DFT results

When cubic rubidium telluride is calculated with r²SCAN+rVV10, the mass density is 3.26 g cm⁻³ and the cohesive energy (E$_{coh}$) is 2.58 eV/atom. In experiments on Rb2Te (phase not stated), the density is 3.62 g/cm³ (pycnometric).

When BaCuBi (P6$_3$/mmc, hexagonal) is calculated with r²SCAN+rVV10, the width of the hyperbolic energy window is 0.00 eV, the chroma √(a*² + b*²) is 15, the lightness index L* is 75, the a* is -1, the CIELAB yellow-blue coordinate b* is 15 and the solar absorption efficiency of a flat surface is 56 %.

We ran r²SCAN+rVV10 on BeP2O6 (P43212) and found that its mass density is 2.67 g cm⁻³, its signed distance to the hull of all other phases (positive above) is 21 meV per atom and its cohesive energy (E$_{coh}$) is 5.64 eV/atom.

We ran PBEsol+DMFT at 600 K with a fixed double counting, paramagnetic on Zr$_2$Fe$_3$Si (R$\bar{3}$m, rhombohedral) (double counting: fixed, kelvin: 600) and found that its DMFT spectral gap in the paramagnetic state is 0.0 eV, its DMFT mass renormalization is 2.5, its γ$_{DMFT}$ per f.u. is 98.9 mJ/(mol K²), its largest long-lived local moment of the paramagnet along a single axis from dynamical mean-field theory is 1.1 μB and its maximum instantaneous local moment along a single axis (DMFT) is 2.03 μB.

We ran GFN1-xTB (tight binding) on 3C-silver and found that its Voigt–Reuss–Hill shear modulus is 23.81 GPa, its polycrystalline Young's modulus (Hill) is 66.72 GPa, its c$_{11}$ is 132.3 GPa, its c$_{12}$ is 102.3 GPa, its c$_{44}$ is 32.46 GPa and its ν$_H$ is 0.401. When it is measured, the shear modulus is 27 GPa (isotropic), the Young's modulus is 82.7 GPa (293 K, isotropic aggregate), the C11 is 124 GPa (single crystal, 300 K), the C12 is 93 GPa (single crystal, 300 K), the C44 is 46.12 GPa (300 K, adiabatic) and the Poisson's ratio is 0.37 (polycrystal, 295 K).

We ran r²SCAN on CaY$_5$As$_4$ (P$\bar{3}$m1, trigonal) and found that its largest local moment is 0.09 μB, its spontaneous magnetization is 0.00 T and its absolute spin polarisation at the Fermi level is 0.0 %.

We ran r²SCAN+U on Fe$_3$TiO$_6$ (P1, triclinic) and found that its E(lowest non-FM order) − E(FM) is -90.4 meV per magnetic atom.

When a 2D form of VPBr (P3m1, trigonal) (1 layer thick) is calculated with optB88-vdW (remark: doubtful: it includes the strain energy of another functional's geometry), the heat of formation is -0.48 eV/atom.

We ran r²SCAN+rVV10 on B$_3$C$_2$N$_2$F$_3$ (Amm2, orthorhombic) and found that its total magnetic moment per atom is 0.00 μB per atom.

When CrSbF8 (Cmcm) is calculated with r²SCAN+U, the heat of formation is -2.65 eV/atom.

We ran GGA-PBEsol on A15 V$_3$Pt (Pm$\bar{3}$n, cubic) and found that its mean atomic volume is 13.4 A^3/atom. In experiments on it, the volume is 13.89 Å³/atom (diffraction).

When aluminum phosphate (AlPO$_4$) (C2, monoclinic) is calculated with r²SCAN, the heat of formation is -2.83 eV/atom. When AlPO4 (phase not stated) is measured, the formation enthalpy is -1733.8 kJ/mol (single crystal, 298 K).

When AlVO4 (Cmcm) (temperature: 600) is calculated with Boltzmann equation in r²SCAN, the avg. lattice thermal conductivity (LTC) at 600 K with the r2SCAN meta-GGA is 10.0 W m-1 K-1, the lattice thermal conductivity along the least conductive direction at 600 K (BTE, r2SCAN) is 9.07 W m-1 K-1, the κ$_{ph}$ anisotropy ratio (max/min, 600 K, r2SCAN-BTE) is 1.25, the mean relative phonon linewidth at 600 K (BTE, r2SCAN) is 2.4 % and the relative coherence contribution to the lattice thermal conductivity at 600 K (BTE, r2SCAN) is 7 %.

We ran PET-MAD-S 1.6 (machine-learned potential) on Zr$_2$TiVSi$_4$ (Pmmm, orthorhombic) and found that its heat of formation is -0.41 eV/atom.

We ran GGA-PBE on WMoB (P3m1, trigonal) (remark: doubtful: it includes the strain energy of another functional's geometry) and found that its heat of formation is -0.18 eV/atom.

When YBeScO4 (Pnma) (compare: mixture) is calculated with LDA against the same mixture, the formation energy with respect to competing phases (LDA) is 31 meV per atom.